DFT results

NaMgH3 (space group R-3c) | r2SCAN meta-GGA | ΔH_f: -0.30 eV per atom [expt.: NaMgH3 (Pnma): formation enthalpy -145 kJ/mol (from hydrogen's equilibrium pressures)]